[r2SCAN+rVV10] Cs3PtO2 (space group Pnnm): volume = 28 Å³/atom
[r2SCAN] MgHg₅Te₆ (space group P3m1, #156): volume = 35 Å³/atom
[r2SCAN] Ca₂Au₅Si₃ (space group Cmc2₁, #36): volume = 19 Å³/atom
[r2SCAN] GaMo₄Se₄S₄ (space group F4̄3m, #216): volume = 20 Å³/atom
[r2SCAN] Ga2Al3N5 (space group I4/mmm): volume = 9 Å³/atom
[GFN1-xTB (tight binding)] GaAl₅As₆ (space group Pmm2, #25): volume = 22 Å³/atom
[HSE06] AgAlS₂ (space group P3m1, #156): volume = 18 Å³/atom [observed: volume 18.14 Å³/atom (diffraction)]
[rigid-ion Morse (force field)] Mg₃Zn₂O₅ (space group Immm, #71), 6 GPa: volume = 9 Å³/atom
[r2SCAN] Zr₂S (space group P3̄m1, #164): volume = 20 Å³/atom
[r2SCAN] Sr₃Pd₂As₃ (space group Cmcm, #63): volume = 25 Å³/atom
[r2SCAN+rVV10] C₁₁H₉F₂N₅OS (space group P1̄, #2): volume = 10 Å³/atom
[r2SCANh] SrTeO₄ (space group Pbcn, #60): volume = 15 Å³/atom [observed: volume 15.40 Å³/atom (295 K, diffraction)]
[rMS-RPBEl] C40 NbSi2 (space group P6222): volume = 15 Å³/atom [observed: volume 14.60 Å³/atom (diffraction)]
[r2SCAN] Ni₂Ge (space group P6₃/mmc, #194), uniaxial strain ∥ [112̄0]: +1.6%: volume = 12 Å³/atom
[r2SCAN+U] Ra₂VF₆ (space group P2₁/c, #14): volume = 18 Å³/atom
[r2SCAN] Hf4Rh5Ir (space group Cmmm): volume = 17 Å³/atom
[r2SCAN+rVV10] DyGaSb₂ (space group C222₁, #20): volume = 25 Å³/atom
[r2SCAN] Hg2ZnTe3 (space group Imm2): volume = 33 Å³/atom
[r2SCAN] MnNi₇ (space group P6̄m2, #187): volume = 11 Å³/atom
[PBEsol] Hf3Zr3As3P2N (space group Cm): volume = 17 Å³/atom
[r2SCAN] Ba3V0.7Nb1.3O8 (space group R-3m), random alloy: volume = 17 Å³/atom
[r2SCAN] BaPdGe₃ (space group I4mm, #107): volume = 22 Å³/atom
[r2SCAN] Ce₂Fe₁₂P₇ (space group P6̄, #174): volume = 12 Å³/atom
[PBEsol] NaCl-type ZnSe, 8 GPa: volume = 17 Å³/atom [observed: ZnSe (F-43m) at ambient pressure: volume 22.76 Å³/atom (diffraction)]
[SevenNet-0 (machine-learned potential)] ScPdNi₄ (space group F4̄3m, #216), uniaxial strain ∥ [110]: -3%: volume = 13 Å³/atom
[LDA] Cs₂MgI₂Cl₂ (space group I4/mmm, #139), uniaxial strain ∥ [100]: -2.25%: volume = 33 Å³/atom
[rev-vdW-DF2] InGaSeTe (space group P6̄m2, #187): volume = 30 Å³/atom
[r2SCAN] LaCo2GaN (space group Cmcm): volume = 15 Å³/atom
[r2SCAN] MgNiGa₄ (space group Cmcm, #63): volume = 16 Å³/atom
[r2SCAN] Y₃SbBi₂ (space group P3̄m1, #164): volume = 31 Å³/atom
[B3LYP] beta-UO₃: volume = 16 Å³/atom [observed: UO3 (Pm-3m): volume 18.06 Å³/atom (diffraction)]
[r2SCAN+U] BaGdCo₂O₅ (space group P4/mmm, #123): volume = 13 Å³/atom